Formula & Symmetry & Case & Theory & Result & observed \\
\hline
Pd₄Au₃Zn & I4/mmm & - & DFT (r2SCAN) & PDOS(EF) of palladium 4d orbitals per eV per atom of Pd 0.60; PDOS(EF) of gold 5d orbitals per eV per atom of Au 0.18; PDOS(EF) of zinc 3d orbitals per eV per atom of Zn 0.010 & - \\
Y₅AgZn₂ & I4/mcm & - & DFT (r2SCAN) & width of the hyperbolic region 0.00 eV; mean imaginary part of the interband dielectric function from 800 to 2500 nm 46 & - \\
Ba₂BiAlS₅ & Pnma & - & r²SCAN+rVV10 & electron DOS mass mde 1.6 m₀; effective density of states in the conduction band at 300 K 4.9e+19 per cm³; energy of the next conduction band above the lowest one 0.00 eV; effective mass of a hole (m*h) 3.3 m₀; m*_DOS,h 5.4 m₀; valence-band effective DOS at 300 K 3.2e+20 per cm³ & - \\
La₆MgSn₂S₁₄ & P3 & - & DFT (r2SCAN) & avg. Bader vol. (La) 20.9 Å^3; avg. Bader vol. (Mg) 5.7 Å^3; avg. Bader vol. (Sn) 16.7 Å^3; avg. Bader vol. (S) 28.5 Å^3 & - \\
Sr3CuO4F & P4/mbm & temperature: 300 & Boltzmann equation in PET-MAD, on a structure that the potential relaxed and DFT didn't & mean ratio of phonon linewidth to phonon frequency at 300 K from the Boltzmann equation with MLIP force constants 14.67 % & - \\
Cs₂FeSe₂ & Ibam & - & r²SCAN+rVV10 & E above hull 25 meV atom⁻¹; atomization energy per atom 3.44 eV per atom; calculated density 4.62 g/cc & - \\
NaLiTl2Cl4 & Imma & - & r²SCAN+rVV10 & E above hull 69 meV atom⁻¹; atomization energy per atom 3.20 eV per atom; calculated density 4.75 g/cc; spin-orbit-corrected formation energy per atom -1.563 eV per atom & - \\
beta-Ge3N4 & P63/m & (10-10) surface, ending in Ge over N & DFT (r2SCAN) & average surface energy 1.75 J/m²; E − E_VBM of occupied surface states 0.50 eV; surface LUMO depth below the bulk conduction band minimum 2.05 eV; mean tensile surface stress averaged over in-plane directions -0.2 N/m & - \\
dolerophanite (Cu₂O(SO₄)) & - & - & BLYP & spin moment per Cu atom 0.51 μB & ordered moment 0.86 μB (monoclinic dolerophanite, for Cu, 1.5 K, neutron powder diffraction) \\
BaPt2In5 & Immm & - & DFT (r2SCAN) & width of the hyperbolic region 0.00 eV; mean imaginary part of the interband dielectric function from 800 to 2500 nm 36 & - \\
WO3 & P-421m & - & r²SCAN with spin–orbit coupling & intrinsic Seebeck coefficient at 900 K -569 μV K⁻¹ & - \\
Sr₃Ni₂In₃ & Cmcm & - & DFT (r2SCAN) & ε1 at 633 nm -4.9; optical dielectric constant (imaginary part, 633 nm) 14 & - \\
Ba₃NiRu₂O₉ & P6₃/mmc & - & DFT (r2SCAN) & calculated density 6.73 g/cc; formation energy with respect to competing phases -63 meV atom⁻¹; atomization energy per atom 5.34 eV per atom & - \\
Ti₅S₂ & C2/c & - & DFT (r2SCAN) & Drude plasma frequency 2.06 eV; root-mean-square Fermi velocity 1.79 ×10⁵ m/s; bulk resistivity × electron mean free path 22.6 ×10⁻¹⁶ Ω m²; smallest intraband plasma frequency 1.58 eV; plasma frequency along the direction where it is highest 2.42 eV; ρ × λ (best axis) 16.8 ×10⁻¹⁶ Ω m² & - \\
ZrMoSi₄C₆ & Pmm2 & - & PBEsol+DMFT & computed band gap 0.00 eV & - \\
C₃H₆AgClN₄ & Pnma & - & r²SCAN+rVV10 & bulk modulus K 19 GPa & - \\